First-principles data

* Ni3Zn2Al (P-3m1): DFT-r2SCAN atomic volume 11.6 Å³/atom
* ZnAl5 (Cm): DFT-r2SCAN atomic volume 15.8 Å³/atom
* LaAg2Zn (C2/c): DFT-r2SCAN atomic volume 21.9 Å³/atom
* RbScPo2 (R-3m): DFT-HSE06 atomic volume 36.8 Å³/atom
* GeSc2S2Te2 (Imm2): DFT-PBEsol atomic volume 24.0 Å³/atom
* Cu4Au4Sn (I4/m): DFT-r2SCAN atomic volume 15.8 Å³/atom
* ordered PdSe0.5Te0.75S0.75 (P1): rVV10 atomic volume 22.1 Å³/atom
* LaPd2Al (R-3m): mBEEF atomic volume 20.7 Å³/atom
* dichromium boride (Cr2B) (C2/m): DFT-r2SCAN atomic volume 9.3 Å³/atom; vs experiment: Cr2B (I4/mcm): volume = 9.67 Å³/atom (diffraction)
* LiBF4 (P3121): DFT-r2SCAN atomic volume 12.2 Å³/atom; vs experiment: volume = 12.67 Å³/atom (200 K, diffraction)
* W2NiAl3 (R-3m), -4.5% uniaxial strain along [0001]: CHGNet 0.3.0 (machine-learned potential) atomic volume 14.0 Å³/atom
* La4GaPS2 (P2/m): r2SCAN+rVV10 atomic volume 27.4 Å³/atom
* ordered BiSI0.5Cl0.5 (Pm): r2SCAN+D3(BJ) atomic volume 31.2 Å³/atom
* CoZr4N5 (I4/m), ferromagnetic (110) sheets with alternating magnetization: DFT-HSE06 atomic volume 11.6 Å³/atom
* LaHf2Al4 (I4/mmm): WC atomic volume 20.7 Å³/atom
* nickel arsenide (NiAs) (Cmcm): DFT-r2SCAN atomic volume 15.5 Å³/atom; vs experiment: NiAs (P63/mmc): volume = 14.07 Å³/atom (diffraction)
* SrGa4Se7 (Pc): r2SCAN+rVV10 atomic volume 26.2 Å³/atom
* Mn2CoIr (I-4m2): DFT-r2SCAN atomic volume 13.1 Å³/atom
* BaAg2SiTe4 (I-42m): DFT-r2SCAN atomic volume 32.4 Å³/atom
* Ti3MoAl2 (Cmmm), -1.5% isotropic strain within the (100) plane: EAM (force field) atomic volume 17.2 Å³/atom
* Ir2RhAl3 (Cmmm), +2% isotropic strain within the (001) plane: MACE-MPA-0 (machine-learned potential) atomic volume 13.9 Å³/atom
* YScB4 (Pmma), 2 + 2 superlattice: DFT-PBEsol atomic volume 10.9 Å³/atom
* Sc3GeSe2 (Immm): DFT-r2SCAN atomic volume 20.7 Å³/atom
* Sc4Ni3Cu (P4/mmm): DFT-r2SCAN atomic volume 15.9 Å³/atom
* TaCu3 (Fm-3m): DFT-r2SCAN atomic volume 13.0 Å³/atom
* Pd2Zn5 (C2/c): DFT-r2SCAN atomic volume 14.0 Å³/atom
* tantalum dioxide (TaO2) (I4_1/a): DFT-r2SCAN atomic volume 11.7 Å³/atom; vs experiment: volume = 11.31 Å³/atom (diffraction)
* strontium orthogermanate (Sr2GeO4) (Ama2): vdW-DF-cx atomic volume 15.3 Å³/atom
* SrMg2P2 (P-3m1): DFT-r2SCAN atomic volume 23.2 Å³/atom
* InBiS2 (C2/m), at 6 GPa: DFT-PBEsol atomic volume 22.6 Å³/atom
* Mo4O11 (Pnma): DFT-HSE06 atomic volume 15.1 Å³/atom; vs experiment: volume = 15.04 Å³/atom (diffraction)
* AuMgBi (F-43m), at 3 GPa: PET-OMAD-S (machine-learned potential) atomic volume 23.2 Å³/atom